First-principles data

Task: estimate the rVV10 result for 1T-TiSe2.
Answer: elastic modulus C33 45.6 GPa, elastic modulus C44 13.4 GPa and elastic modulus C66 39.9 GPa
In the lab, it shows a C33 of 39 GPa, a C44 of 14.3 GPa (trigonal, single crystal, inelastic neutron scattering) and a C66 of 39 GPa (trigonal, single crystal, inelastic neutron scattering).

Q: What does r²SCAN give for Al1 Co3 Mn5 Nb3 (P3m1)?
A: The elastic modulus C33 is 388.7 GPa, the elastic modulus C44 is 79.00 GPa, the Poisson's ratio (Hill) is 0.337, the longitudinal sound speed in the polycrystalline material is 6.672 km s⁻¹, the vt (polycrystal) is 3.309 km s⁻¹ and the Debye temperature from elastic constants is 477.6 K.

Task: estimate the PBEsol result for B2 Hf3 (P4/mbm) (on the lattice of Ta3B2).
Answer: elastic modulus C33 399.1 GPa, elastic modulus C44 175.6 GPa, Poisson's ratio (Hill) 0.285, longitudinal sound speed in the polycrystalline material 5.544 km s⁻¹, vt (polycrystal) 3.041 km s⁻¹ and Debye temperature from elastic constants 436.2 K

Task: estimate the PBEsol result for Y2ZrRh3 (P-3m1).
Answer: elastic modulus C33 171.4 GPa, elastic modulus C44 34.01 GPa, directionally averaged bare plasma frequency 4.673 eV, unscreened plasma energy in the basal plane 4.734 eV, intraband plasma frequency ωp (E ∥ c) 4.550 eV and orientation-averaged ρλ product 12.36 10⁻¹⁶ Ω m²